First-principles data

## NaHF$_{2}$ (sodium hydrogen difluoride) in R-3m
PBEsol results
lowest ω$_{opt}$(Γ) (< 0 if imaginary): 152.3 cm-1
orientation-averaged linear thermal expansion coefficient α$_{L}$(300 K): 30.80 10⁻⁶/K
α$_{⊥c}$(300 K): 43.72 10⁻⁶/K
α$_{c}$ at 300 K: 4.958 10⁻⁶/K
Grüneisen constant γ at 300 K: 1.210
constant-pressure heat capacity at 300 K: 70.72 J/(mol K)
experiment: heat capacity 75 J/(mol K) (298 K)

## half-Heusler ScNiSb in F-43m
PET-OMAD-S (machine-learned potential) results
lowest ω$_{opt}$(Γ) (< 0 if imaginary): 195.0 cm-1
orientation-averaged linear thermal expansion coefficient α$_{L}$(300 K): 10.74 10⁻⁶/K
Grüneisen constant γ at 300 K: 1.636
constant-pressure heat capacity at 300 K: 71.07 J/(mol K)
absolute entropy at 298.15 K: 92.55 J/(mol K)

## scheelite-type zirconium silicate (ZrSiO4)
PBEsol results
lowest ω$_{opt}$(Γ) (< 0 if imaginary): 197.8 cm-1
orientation-averaged linear thermal expansion coefficient α$_{L}$(300 K): 4.338 10⁻⁶/K
Grüneisen constant γ at 300 K: 1.109
constant-pressure heat capacity at 300 K: 100.32 J/(mol K)
absolute entropy at 298.15 K: 79.32 J/(mol K)
experiment: ZrSiO4 (phase not stated): Grüneisen parameter 1.08 (298 K); ZrSiO4 (zircon, I41/amd): linear thermal expansion coefficient 4 10⁻⁶/K (ceramic, average), heat capacity 98.4 J/(mol K) (298 K), standard entropy 84 J/(mol K) (298 K)

## calcite-type magnesium carbonate (MgCO3)
PBEsol results
lowest ω$_{opt}$(Γ) (< 0 if imaginary): 213.3 cm-1
orientation-averaged linear thermal expansion coefficient α$_{L}$(300 K): 10.90 10⁻⁶/K
Grüneisen constant γ at 300 K: 1.322
constant-pressure heat capacity at 300 K: 76.50 J/(mol K)
absolute entropy at 298.15 K: 65.45 J/(mol K)
experiment: linear thermal expansion coefficient 11 10⁻⁶/K (calcite, single value for anisotropic crystal), Grüneisen parameter 1.32 (magnesite, 298 K), heat capacity 75.5 J/(mol K) (298.15 K, evaluated table of thermochemical data), standard entropy 65.7 J/(mol K) (magnesite, 298.15 K)

## full-Heusler HfNi2Sn in Fm-3m
PBEsol results
lowest ω$_{opt}$(Γ) (< 0 if imaginary): 118.0 cm-1
orientation-averaged linear thermal expansion coefficient α$_{L}$(300 K): 12.82 10⁻⁶/K
Grüneisen constant γ at 300 K: 2.429
constant-pressure heat capacity at 300 K: 100.36 J/(mol K)
absolute entropy at 298.15 K: 156.92 J/(mol K)

## AlB2-type niobium diboride (NbB2)
PBEsol results
lowest ω$_{opt}$(Γ) (< 0 if imaginary): 437.8 cm-1
orientation-averaged linear thermal expansion coefficient α$_{L}$(300 K): 5.599 10⁻⁶/K
α$_{⊥c}$(300 K): 3.105 10⁻⁶/K
α$_{c}$ at 300 K: 10.59 10⁻⁶/K
Grüneisen constant γ at 300 K: 1.699
constant-pressure heat capacity at 300 K: 49.53 J/(mol K)
experiment: linear thermal expansion coefficient 7.9 10⁻⁶/K (293 to 1273 K), linear thermal expansion coefficient 5.51 10⁻⁶/K (polycrystal, in the basal plane, 298 to 1023 K, high-temperature X-ray diffraction), linear thermal expansion coefficient 8.4 10⁻⁶/K (along c), heat capacity 49.41 J/(mol K) (298.16 K, drop calorimetry)

## Ru$_{2}$Pt in P-3m1
PBEsol results
lowest ω$_{opt}$(Γ) (< 0 if imaginary): 83.56 cm-1
orientation-averaged linear thermal expansion coefficient α$_{L}$(300 K): 6.888 10⁻⁶/K
α$_{⊥c}$(300 K): 7.582 10⁻⁶/K
α$_{c}$ at 300 K: 5.497 10⁻⁶/K
Grüneisen constant γ at 300 K: 2.253
constant-pressure heat capacity at 300 K: 73.83 J/(mol K)

## 4H-zinc sulphide (ZnS), started as P63mc
PET-OMAD-S (machine-learned potential) results
lowest ω$_{opt}$(Γ) (< 0 if imaginary): 55.92 cm-1
orientation-averaged linear thermal expansion coefficient α$_{L}$(300 K): 6.777 10⁻⁶/K
α$_{⊥c}$(300 K): 6.753 10⁻⁶/K
α$_{c}$ at 300 K: 6.825 10⁻⁶/K
Grüneisen constant γ at 300 K: 0.794
constant-pressure heat capacity at 300 K: 45.24 J/(mol K)
experiment: ZnS (hexagonal, P63mc): linear thermal expansion coefficient 6.5 10⁻⁶/K (in the basal plane), linear thermal expansion coefficient 4.6 10⁻⁶/K (along c); ZnS (phase not stated): Grüneisen parameter 0.63 (298 K), heat capacity 45 J/(mol K); ZnS (zincblende, F-43m): linear thermal expansion coefficient 7 10⁻⁶/K

## HgS (mercury sulfide) in P6$_{3}$mc
PBEsol results
lowest ω$_{opt}$(Γ) (< 0 if imaginary): 22.44 cm-1
orientation-averaged linear thermal expansion coefficient α$_{L}$(300 K): 2.645 10⁻⁶/K
α$_{⊥c}$(300 K): 1.663 10⁻⁶/K
α$_{c}$ at 300 K: 4.611 10⁻⁶/K
Grüneisen constant γ at 300 K: 0.311
constant-pressure heat capacity at 300 K: 47.02 J/(mol K)
experiment: HgS (cinnabar (α), P3121): linear thermal expansion coefficient 18.8 10⁻⁶/K (along c, 293 to 473 K); HgS (red, P3121): heat capacity 48.4 J/(mol K) (298 K); HgS (trigonal, P3121): linear thermal expansion coefficient 18.1 10⁻⁶/K (in the basal plane, 293 to 473 K); HgS (zincblende, F-43m): linear thermal expansion coefficient 7.7 10⁻⁶/K (300 K)

## ScCuS$_{2}$ in P3m1
PET-OMAD-S (machine-learned potential) results
lowest ω$_{opt}$(Γ) (< 0 if imaginary): 111.8 cm-1
orientation-averaged linear thermal expansion coefficient α$_{L}$(300 K): 13.41 10⁻⁶/K
α$_{⊥c}$(300 K): 11.36 10⁻⁶/K
α$_{c}$ at 300 K: 17.51 10⁻⁶/K
Grüneisen constant γ at 300 K: 1.726
constant-pressure heat capacity at 300 K: 92.28 J/(mol K)

## antifluorite magnesium germanide (Mg2Ge)
PBE results
lowest ω$_{opt}$(Γ) (< 0 if imaginary): 209.1 cm-1
orientation-averaged linear thermal expansion coefficient α$_{L}$(300 K): 16.24 10⁻⁶/K
Grüneisen constant γ at 300 K: 1.397
constant-pressure heat capacity at 300 K: 71.04 J/(mol K)
absolute entropy at 298.15 K: 90.84 J/(mol K)
experiment: linear thermal expansion coefficient 15 10⁻⁶/K (300 K), Grüneisen parameter 1.38 (high-temperature value, thermal expansion), heat capacity 16.62 cal/(mol K) (298 K), standard entropy 20.67 cal/(mol K) (298 K)

## Ga$_{2}$AlP$_{2}$N in I-4m2
PBEsol results
lowest ω$_{opt}$(Γ) (< 0 if imaginary): 108.6 cm-1
orientation-averaged linear thermal expansion coefficient α$_{L}$(300 K): 4.994 10⁻⁶/K
Grüneisen constant γ at 300 K: 0.776
constant-pressure heat capacity at 300 K: 124.38 J/(mol K)
absolute entropy at 298.15 K: 135.18 J/(mol K)

## NaTiS$_{2}$ (sodium titanium disulfide) in R-3m
PET-OMAD-S (machine-learned potential) results
lowest ω$_{opt}$(Γ) (< 0 if imaginary): 151.8 cm-1
orientation-averaged linear thermal expansion coefficient α$_{L}$(300 K): 15.59 10⁻⁶/K
α$_{⊥c}$(300 K): 17.47 10⁻⁶/K
α$_{c}$ at 300 K: 11.83 10⁻⁶/K
Grüneisen constant γ at 300 K: 1.382
constant-pressure heat capacity at 300 K: 92.48 J/(mol K)

## AuPd$_{2}$In in P-3m1
PBEsol results
lowest ω$_{opt}$(Γ) (< 0 if imaginary): 68.00 cm-1
orientation-averaged linear thermal expansion coefficient α$_{L}$(300 K): 15.95 10⁻⁶/K
α$_{⊥c}$(300 K): 24.33 10⁻⁶/K
α$_{c}$ at 300 K: -0.800 10⁻⁶/K
Grüneisen constant γ at 300 K: 2.696
constant-pressure heat capacity at 300 K: 101.84 J/(mol K)

## Heusler YAu$_{2}$In in Fm-3m
PET-OMAD-S (machine-learned potential) results
lowest ω$_{opt}$(Γ) (< 0 if imaginary): 69.06 cm-1
orientation-averaged linear thermal expansion coefficient α$_{L}$(300 K): 17.00 10⁻⁶/K
Grüneisen constant γ at 300 K: 2.557
constant-pressure heat capacity at 300 K: 101.64 J/(mol K)
absolute entropy at 298.15 K: 196.76 J/(mol K)

## Li$_{2}$AuSn in F-43m, at 8 GPa
PBEsol results
lowest ω$_{opt}$(Γ) (< 0 if imaginary): 146.4 cm-1
orientation-averaged linear thermal expansion coefficient α$_{L}$(300 K): 11.87 10⁻⁶/K
Grüneisen constant γ at 300 K: 1.522
constant-pressure heat capacity at 300 K: 90.20 J/(mol K)
absolute entropy at 298.15 K: 121.60 J/(mol K)

## full-Heusler LiPd$_{2}$Si
PBEsol results
lowest ω$_{opt}$(Γ) (< 0 if imaginary): 146.2 cm-1
orientation-averaged linear thermal expansion coefficient α$_{L}$(300 K): 13.14 10⁻⁶/K
Grüneisen constant γ at 300 K: 2.161
constant-pressure heat capacity at 300 K: 91.08 J/(mol K)
absolute entropy at 298.15 K: 114.64 J/(mol K)

## Al$_{2}$NP in P3m1
PET-OMAD-S (machine-learned potential) results
lowest ω$_{opt}$(Γ) (< 0 if imaginary): 144.8 cm-1
orientation-averaged linear thermal expansion coefficient α$_{L}$(300 K): 4.936 10⁻⁶/K
α$_{⊥c}$(300 K): 10.37 10⁻⁶/K
α$_{c}$ at 300 K: -5.926 10⁻⁶/K
Grüneisen constant γ at 300 K: 0.777
constant-pressure heat capacity at 300 K: 76.60 J/(mol K)

## NiAl$_{3}$ (nickel trialuminide) in P-6m2
PBEsol results
lowest ω$_{opt}$(Γ) (< 0 if imaginary): 111.3 cm-1
orientation-averaged linear thermal expansion coefficient α$_{L}$(300 K): 16.39 10⁻⁶/K
α$_{⊥c}$(300 K): 19.47 10⁻⁶/K
α$_{c}$ at 300 K: 10.22 10⁻⁶/K
Grüneisen constant γ at 300 K: 1.930
constant-pressure heat capacity at 300 K: 93.88 J/(mol K)

## NiAs-type rhodium monotelluride (RhTe)
PET-OMAD-S (machine-learned potential) results
lowest ω$_{opt}$(Γ) (< 0 if imaginary): 83.34 cm-1
orientation-averaged linear thermal expansion coefficient α$_{L}$(300 K): 12.63 10⁻⁶/K
α$_{⊥c}$(300 K): 14.56 10⁻⁶/K
α$_{c}$ at 300 K: 8.771 10⁻⁶/K
Grüneisen constant γ at 300 K: 2.500
constant-pressure heat capacity at 300 K: 49.70 J/(mol K)

## InAl$_{2}$N$_{3}$ in P3m1
PET-OMAD-S (machine-learned potential) results
lowest ω$_{opt}$(Γ) (< 0 if imaginary): 106.4 cm-1
orientation-averaged linear thermal expansion coefficient α$_{L}$(300 K): 3.457 10⁻⁶/K
α$_{⊥c}$(300 K): 4.534 10⁻⁶/K
α$_{c}$ at 300 K: 1.301 10⁻⁶/K
Grüneisen constant γ at 300 K: 0.746
constant-pressure heat capacity at 300 K: 102.84 J/(mol K)

## Ga3P2As in P3m1
PBEsol results
lowest ω$_{opt}$(Γ) (< 0 if imaginary): 60.13 cm-1
orientation-averaged linear thermal expansion coefficient α$_{L}$(300 K): 5.236 10⁻⁶/K
α$_{⊥c}$(300 K): 5.117 10⁻⁶/K
α$_{c}$ at 300 K: 5.475 10⁻⁶/K
Grüneisen constant γ at 300 K: 0.701
constant-pressure heat capacity at 300 K: 134.46 J/(mol K)

## HfSTe in F-43m
PET-OMAD-S (machine-learned potential) results
lowest ω$_{opt}$(Γ) (< 0 if imaginary): 45.24 cm-1
orientation-averaged linear thermal expansion coefficient α$_{L}$(300 K): 12.33 10⁻⁶/K
Grüneisen constant γ at 300 K: 0.939
constant-pressure heat capacity at 300 K: 71.52 J/(mol K)
absolute entropy at 298.15 K: 115.50 J/(mol K)

## LiPd$_{2}$Sn in Fm-3m
PET-OMAD-S (machine-learned potential) results
lowest ω$_{opt}$(Γ) (< 0 if imaginary): 117.9 cm-1
orientation-averaged linear thermal expansion coefficient α$_{L}$(300 K): 15.66 10⁻⁶/K
Grüneisen constant γ at 300 K: 2.169
constant-pressure heat capacity at 300 K: 95.16 J/(mol K)
absolute entropy at 298.15 K: 140.92 J/(mol K)

## Pt$_{2}$CuAl in P4/mmm
PET-OMAD-S (machine-learned potential) results
lowest ω$_{opt}$(Γ) (< 0 if imaginary): 97.99 cm-1
orientation-averaged linear thermal expansion coefficient α$_{L}$(300 K): 9.763 10⁻⁶/K
Grüneisen constant γ at 300 K: 2.029
constant-pressure heat capacity at 300 K: 95.52 J/(mol K)
absolute entropy at 298.15 K: 136.60 J/(mol K)

## w-indium nitride (InN), at 1.5 GPa
PBEsol results
lowest ω$_{opt}$(Γ) (< 0 if imaginary): 82.81 cm-1
orientation-averaged linear thermal expansion coefficient α$_{L}$(300 K): 3.440 10⁻⁶/K
α$_{⊥c}$(300 K): 3.528 10⁻⁶/K
α$_{c}$ at 300 K: 3.265 10⁻⁶/K
Grüneisen constant γ at 300 K: 0.693
constant-pressure heat capacity at 300 K: 39.06 J/(mol K)
experiment: InN (P63mc) at ambient pressure: linear thermal expansion coefficient 3.8 10⁻⁶/K (in the basal plane, 295 K); InN (wurtzite, P63mc) at ambient pressure: linear thermal expansion coefficient 3.8 10⁻⁶/K (298 K), linear thermal expansion coefficient 2.85 10⁻⁶/K (along c, 260 K), heat capacity 41.8 J/(mol K) (300 K)

## TaIrCu$_{2}$ in P4/mmm
PET-OMAD-S (machine-learned potential) results
lowest ω$_{opt}$(Γ) (< 0 if imaginary): 110.4 cm-1
orientation-averaged linear thermal expansion coefficient α$_{L}$(300 K): 17.16 10⁻⁶/K
Grüneisen constant γ at 300 K: 4.002
constant-pressure heat capacity at 300 K: 101.60 J/(mol K)
absolute entropy at 298.15 K: 145.96 J/(mol K)

## B32 LiZn
PET-OMAD-S (machine-learned potential) results
lowest ω$_{opt}$(Γ) (< 0 if imaginary): 147.9 cm-1
orientation-averaged linear thermal expansion coefficient α$_{L}$(300 K): 27.46 10⁻⁶/K
Grüneisen constant γ at 300 K: 1.465
constant-pressure heat capacity at 300 K: 45.98 J/(mol K)
absolute entropy at 298.15 K: 57.56 J/(mol K)

## AlB2-type TaB2 in P6/mmm, at 9 GPa
PBEsol results
lowest ω$_{opt}$(Γ) (< 0 if imaginary): 434.6 cm-1
orientation-averaged linear thermal expansion coefficient α$_{L}$(300 K): 5.234 10⁻⁶/K
α$_{⊥c}$(300 K): 2.860 10⁻⁶/K
α$_{c}$ at 300 K: 9.984 10⁻⁶/K
Grüneisen constant γ at 300 K: 1.825
constant-pressure heat capacity at 300 K: 49.02 J/(mol K)
experiment: TaB2 (P6/mmm) at ambient pressure: linear thermal expansion coefficient 8.4 10⁻⁶/K (293 to 1923 K), linear thermal expansion coefficient 5.85 10⁻⁶/K (polycrystal, in the basal plane, 298 to 1023 K, high-temperature X-ray diffraction), linear thermal expansion coefficient 7.14 10⁻⁶/K (polycrystal, along c, 298 to 1023 K, high-temperature X-ray diffraction), heat capacity 48.12 J/(mol K) (298.15 K)

## Ga2PAs in P-4m2
PET-OMAD-S (machine-learned potential) results
lowest ω$_{opt}$(Γ) (< 0 if imaginary): 64.16 cm-1
orientation-averaged linear thermal expansion coefficient α$_{L}$(300 K): 5.866 10⁻⁶/K
Grüneisen constant γ at 300 K: 0.707
constant-pressure heat capacity at 300 K: 91.04 J/(mol K)
absolute entropy at 298.15 K: 121.52 J/(mol K)
experiment: GaP0.5As0.5 (alloy, F-43m): linear thermal expansion coefficient 5.91 10⁻⁶/K (lattice constant measurements)

## AgMgPdSn in F-43m
PBEsol results
lowest ω$_{opt}$(Γ) (< 0 if imaginary): 84.30 cm-1
orientation-averaged linear thermal expansion coefficient α$_{L}$(300 K): 21.06 10⁻⁶/K
Grüneisen constant γ at 300 K: 2.811
constant-pressure heat capacity at 300 K: 101.92 J/(mol K)
absolute entropy at 298.15 K: 171.36 J/(mol K)

## CaNi$_{2}$Si$_{2}$ in I4/mmm
PBEsol results
lowest ω$_{opt}$(Γ) (< 0 if imaginary): 141.7 cm-1
orientation-averaged linear thermal expansion coefficient α$_{L}$(300 K): 11.77 10⁻⁶/K
Grüneisen constant γ at 300 K: 1.617
constant-pressure heat capacity at 300 K: 114.95 J/(mol K)
absolute entropy at 298.15 K: 131.15 J/(mol K)